| Formula | Space group | Case | Theory | Remark | ρ(300 K) [micro-ohm cm] | experiment |
|---|---|---|---|---|---|---|
| rock-salt TiN | Fm-3m | +2.4% biaxial strain in the (111) plane | PBEsol | - | 16.8 | unstrained TiN (face-centred cubic, Fm-3m): resistivity 25 μΩ cm (298 K) |
| intermetallic BaPdSn₂ | R-3m | - | r²SCAN | - | 23.7 | - |
| intermetallic AgNi₄Zn₅ | P4/mmm | - | PBEsol | - | 5.0 | - |
| yttrium palladium germanide YPd₅Ge | P4/mmm | - | r²SCAN | - | 6.2 | - |
| intermetallic Zr₄AgGa | I422 | - | r²SCAN | - | 103.4 | - |
| scandium rhodium antimonide ScRhSb | F-43m | - | r²SCAN | - | 30.0 | - |
| Y₃Mg₃RhCuZn | P-6 | - | r²SCAN | - | 45.0 | - |
| D03 LaMg₃ | - | - | r²SCAN | - | 20.0 | - |
| intermetallic MgAu₂Ga | P6₃/mmc | - | r²SCAN | - | 8.6 | - |
| scandium telluride ScTe₄ | P4/mcc | - | PBEsol+SOC | - | 52.0 | - |
| intermetallic ZrCuSn | P-6m2 | - | PBEsol | doubtful | 104.7 | - |
| Pr2Au3In5 | Cmc21 | - | r²SCAN | - | 65.4 | - |
| intermetallic CaRhZn₂ | R3m | at the lattice parameters of CaAgZn₂ | PBEsol | - | 21.7 | - |
| intermetallic TiBe₂ | Fd-3m | - | PBEsol | - | 36.0 | - |
| AuPd | P3m1 | - | PBEsol | - | 8.6 | AuPd (alloy, Fm-3m): resistivity 23.53 μΩ cm (293 K, recommended value from a critical evaluation of measurements) |
| intermetallic CoNi₂ | Immm | - | PBEsol | - | 1.8 | - |
| intermetallic HoPt | Pnma | - | r²SCAN | - | 20.0 | - |
| ZrCuSiAs | P4/nmm | - | r²SCAN | - | 18.0 | - |
| intermetallic CoNi | Pmma | - | PBEsol | - | 2.2 | CoNi (Fm-3m): resistivity 24 μΩ cm (298 K) |
| ZrGeSb | P4/nmm | - | PBEsol+SOC | - | 21.0 | - |
| B2 TaW | - | - | r²SCAN | - | 6.8 | - |
| V2Mo3H | I-4m2 | - | r²SCAN | - | 10.8 | - |
| intermetallic Ni₂Ga₂Sn | P-3m1 | - | PBEsol | - | 13.3 | - |
| intermetallic TbZrPt₆ | P4/mmm | - | r²SCAN | - | 11.2 | - |
| intermetallic ScPdSn | F-43m | at the lattice parameters of ScNiSn | r²SCAN | - | 24.6 | - |
| Sc₅SiS₄ | I4/m | - | r²SCAN | - | 22.0 | - |
| inverse Heusler Fe₂NiSi | - | - | PBEsol | - | 11.0 | - |
| MgZnAl | F-43m | - | PBEsol | - | 5.5 | - |
| intermetallic ZrVAl₂ | P4/mmm | at the lattice parameters of TiVAl₂ | PBEsol | doubtful | 19.2 | - |
| Cu3Zn | P-6m2 | - | PBEsol | - | 3.5 | - |